Computed values

Formula	Space group	System	expt.	Functional	Result
InTi$_{2}$C MAX phase	-	(0001) biaxial strain, ε = +2%	-	PBEsol	perpendicular strain ε$_{⊥}$ along the (0001) normal -0.888 %
Al4C3	Fd-3m	-	Al4C3 (D71, R-3m): density = 2.95 g/cm³	HSE06	computed smallest direct band-gap energy E$_{g}$,dir 1.89 eV; D$_{calc}$ 3.07 g/cm³; ΔE vs. competing phases -175 meV atom⁻¹
NiSc$_{2}$Y	Pnma	-	-	PBE	net magnetization 0.00 μB/atom
ZnAuSc	Cmcm	-	-	r2SCAN	D$_{calc}$ 9.48 g/cm³; ΔE vs. competing phases -24 meV atom⁻¹; atomization energy per atom 3.64 eV/atom; total DOS at the Fermi energy 0.37 per eV per atom
RuWTiC	P6$_{3}$mc	-	-	PBEsol	density of states within about 0.2 eV of the Fermi energy 0.642 states/eV per atom; Voigt–Reuss–Hill shear modulus 91.64 GPa; modulus of elasticity (Hill average) 247.0 GPa; C$_{11}$ 434.7 GPa; C$_{12}$ 201.9 GPa; C$_{13}$ 163.2 GPa
Li2IrCuZn2	P3m1	-	-	r2SCAN	D$_{calc}$ 8.43 g/cm³; atomization energy per atom 3.08 eV/atom; total DOS at the Fermi energy 0.26 per eV per atom
Rh$_{2}$LiP	Fm$\bar{3}$m	-	-	PBEsol, at 300 K with vibrations	atomic volume at 300 K with phonon contributions (PBEsol) 11.64 Å3/atom
Pa3In4	P4/mbm	-	-	r2SCAN	formation energy per atom -0.06 eV/atom
ScSr$_{3}$SbSe$_{3}$	P4/mmm	-	-	r2SCAN+rVV10	net magnetization 0.00 μB/atom
Fe$_{4}$Ac$_{3}$LaO$_{12}$	P4$_{2}$/nmc	-	-	r2SCAN+U	ΔE vs. competing phases 4 meV atom⁻¹
cubic perovskite caesium lead fluoride	-	(001) biaxial strain, ε = -1.5%	unstrained CsPbF3 (Pm-3m): volume = 22.12 Å³/atom (diffraction)	PET-OMAD-S (machine-learned potential)	V/N 21.8 Å3/atom
AlGa$_{2}$Te$_{3}$	C2/m	-	-	HSE06	computed smallest direct band-gap energy E$_{g}$,dir 2.01 eV
NbSiBr7Cl	C2/m	-	-	r2SCAN+D4	D$_{calc}$ 3.41 g/cm³
PtSnF8	C2	-	-	r2SCAN+rVV10	V/N 12.1 Å3/atom
BaRuO4	Pnma	-	-	PBEsol	D$_{calc}$ 5.25 g/cm³
BaCu2S2	I4/mmm	-	-	r2SCAN+rVV10	m$_{h}$* along the heaviest direction 3.52 m₀; vertical energy spacing from the valence band edge to the next band below 0.00 eV; smallest splitting between the lowest and next conduction bands near the conduction band minimum 1.31 eV; minimum energy spacing between the highest and second-highest valence bands near the band edge 0.00 eV
Fe$_{2}$Y$_{3}$C$_{3}$	I4/mmm	-	-	r2SCAN	V/N 16.1 Å3/atom
GaBO2Te	C2	-	-	r2SCAN	formation energy per atom -1.67 eV/atom
monoclinic digallium trisulfide	Cc	-	bulk modulus = 49 GPa (powder, high-pressure X-ray diffraction data of Lai et al.)	PET-OMAD-S (machine-learned potential)	compression modulus 33 GPa
Li2CuN	Pna21	-	-	HSE06	computed smallest direct band-gap energy E$_{g}$,dir 1.47 eV
AgMn$_{2}$Li$_{5}$P$_{4}$	I$\bar{4}$	-	-	r2SCAN	D$_{calc}$ 3.19 g/cm³; ΔE vs. competing phases 55 meV atom⁻¹; atomization energy per atom 3.18 eV/atom; total DOS at the Fermi energy 0.22 per eV per atom
antiperovskite Sc3BIn	Pm-3m	-	-	PET-OMAD-S (machine-learned potential)	Voigt–Reuss–Hill shear modulus 47.11 GPa; modulus of elasticity (Hill average) 116.9 GPa; C$_{11}$ 156.8 GPa; C$_{12}$ 34.24 GPa; C$_{44}$ 39.45 GPa; ν$_{H}$ 0.241
γ-titanium monoaluminide	-	(001) biaxial strain, ε$_{∥}$ = +3%, ε$_{⊥}$ = 0	unstrained TiAl (phase not stated): resistivity = 48.5 μΩ cm (fused sample)	PBEsol	lowest zone-center optical phonon frequency (negative if imaginary) 254.0 cm-1; ρ$_{ab}$ (phonon-limited, 300 K) 19.40 μΩ cm; c-axis ρ$_{e}$-ph at 300 K 32.98 μΩ cm; electron-phonon coupling parameter 0.441; 300 K electron mean free path 4.659 nm
HgRe2O8	P-3	-	-	DD-r2SCANH with spin-orbit coupling	computed band gap 5.86 eV